[PBEsol] CeThO4 (space group R-3m): cell volume per atom = 13.7 Å³ per atom
[r²SCAN+U+rVV10] monoclinic CsTiI₃ (space group C2/c): cell volume per atom = 39.8 Å³ per atom
[PBEsol+D3(BJ)] Mg2SiO4 (space group Fd-3m), -3% uniaxial strain along [111]: cell volume per atom = 9.2 Å³ per atom [lab value: unstrained Mg2SiO4 (Fd-3m): volume 9.36 Å³/atom (diffraction)]
[r²SCAN+U] monoclinic Cs₂NaTiF₆ (space group C2/m): cell volume per atom = 17.5 Å³ per atom [lab value: Cs2NaTiF6 (P-3m1): volume 17.47 Å³/atom (diffraction)]
[r2SCAN] monoclinic Co₃Ni₄Pd (space group C2/m): cell volume per atom = 11.2 Å³ per atom
[r2SCAN] hexagonal Zr₆GeP₂ (space group P-62m): cell volume per atom = 19.2 Å³ per atom
[r2SCAN] hexagonal LaRh₃Sn₂ (space group P6/mmm): cell volume per atom = 20.1 Å³ per atom
[PBEsol] tetragonal Fe₂Co₂PtNi (space group P4/mmm): cell volume per atom = 11.7 Å³ per atom
[r2SCAN] Sr21La6O26 (space group Imm2): cell volume per atom = 17.6 Å³ per atom
[r²SCAN+D3(BJ)] triclinic C₆H₁₆Al₂Cl₄N₂ (space group P-1): cell volume per atom = 11.2 Å³ per atom
[r2SCAN] YMnCoSi2 (space group I-4m2): cell volume per atom = 15.4 Å³ per atom
[HSE06] Sr2Ir2ZnCd3 (space group Pm): cell volume per atom = 24.9 Å³ per atom
[MS-PBEl] tetragonal Pt₅Cu (space group P4/mmm): cell volume per atom = 14.3 Å³ per atom
[r2SCAN] tetragonal ordered Hg₀.₅Zn₀.₅SnSb₂ (space group I-4): cell volume per atom = 33.2 Å³ per atom
[r2SCAN] tetragonal CaCuAl₆ (space group P4/mmm): cell volume per atom = 18.7 Å³ per atom
[r²SCAN+rVV10] orthorhombic CsHoCoSe₃ (space group Cmcm): cell volume per atom = 28.9 Å³ per atom
[r2SCAN] tetragonal CsK₂CoO₂ (space group I4/mmm): cell volume per atom = 22.5 Å³ per atom
[SCAN] ScOs2 (space group P63/mmc): cell volume per atom = 16.2 Å³ per atom
[r²SCAN+rVV10] Pb0.945Sn0.055S (space group Fm-3m), random alloy: cell volume per atom = 26.1 Å³ per atom
[HSE06] monoclinic NiIr₂Si₂ (space group C2/m): cell volume per atom = 13.3 Å³ per atom
[PBEsol] Zn4SSe3 (space group Pmmm): cell volume per atom = 17.7 Å³ per atom
[r2SCAN] Sc3HfCu2 (space group P4/mmm): cell volume per atom = 19.0 Å³ per atom
[r2SCAN] IrCu4Al7 (space group Cmm2), at 16 GPa: cell volume per atom = 12.7 Å³ per atom
[PBEsol] orthorhombic WO₃ (space group Pbcn), at 6 GPa: cell volume per atom = 12.3 Å³ per atom [lab value: WO3 (P21/c) at ambient pressure: volume 13.22 Å³/atom (diffraction)]